First-principles data

Within a Pourbaix diagram (r²SCAN, with tabulated energies of ions and oxides), BaZn2O3 (space group No. 36) (pH: 7) is found to have a ΔG_pbx (pH 7, 1.23 V) of 0.43 eV/atom, a dissolved plus gaseous atom fraction on an O- and H-free basis (pH = 7, E = 1.23 V) of 100 % and a volume of O-bearing solid corrosion products normalized to the volume of material consumed (pH 7, 1.23 V) of 0.0.